Simulation summary

rhombohedral Sr2Zr7O16 in R-3 by DFT (r2SCAN) => ΔE_hull 0.0 meV per atom, E_coh 7.24 eV/atom, mass per unit volume 5.57 g cm⁻³
Pb2SiS4 in P21/m by PET-OMat-S (machine-learned potential) => mean atomic volume 25.8 Å^3/atom; vs expt.: Pb2SiS4 (P21/c): volume = 24.43 Å³/atom (diffraction)
monoclinic Sr2PtGa in P2_1/m by DFT (r2SCAN) => Fermi-level density of states 0.51 per eV per atom
trigonal La2CCl2 in P-3m1, on the lattice of Gd2CCl2 by HSE06+D3(BJ) => calculated Eg (direct) 0.735 eV
rhombohedral In2PAs in R3m, +3% biaxial strain in the (0001) plane by DFT (r2SCAN) => cell parameter a 4.375 Å, lattice parameter c 40.94 Å, mass per unit volume 4.927 g cm⁻³, mean nearest-neighbor separation 2.605 Å, shortest bond length from In to its first coordination sphere 2.565 Å, maximum distance from In to its first-shell neighbors 2.666 Å
Sr15Sn(CN2)16 in R3m by B3LYP => mean atomic volume 17.6 Å^3/atom
kesterite-type Cu2ZnSiTe4, temperature: 300 by DFT (r2SCAN) => lattice thermal conductivity along the c axis at 300 K (BTE, r2SCAN) 7.83 W/(m·K)
orthorhombic (NH4)(N3) (ammonium azide) in Pmna by DFT (r2SCAN) => r2SCAN band gap before spin-orbit correction 4.60 eV
tetragonal ScCoIrSi2 in I-4m2 by DFT (r2SCAN) => reflectance (λ = 450 nm) 47 %, reflectance (λ = 550 nm) 40 %, reflectance (λ = 633 nm) 55 %, reflectance (λ = 650 nm) 56 %
tetragonal Cd2SeS in P-4m2 by r²SCAN+rVV10 => upper limit of the phonon spectrum 289 1/cm, highest zone-center longitudinal optical phonon frequency 284 1/cm, average phonon frequency ⟨ω⟩ 149 1/cm, Debye temperature from the first moment of the phonon density of states 286 K, widest gap in the phonon density of states 45 1/cm, zero-point energy 27.7 meV per atom
cubic Ti6Ir7Ga16 in Fm-3m by DFT (r2SCAN) => E_f -0.55 eV/atom
monoclinic FeTaNb2Se10 in Pm by r²SCAN+rVV10 => dNN(Se–Se) 2.34 Å, shortest Ta–Se bond length 2.46 Å, shortest Fe–Se bond length 2.47 Å, shortest Nb–Se bond length 2.63 Å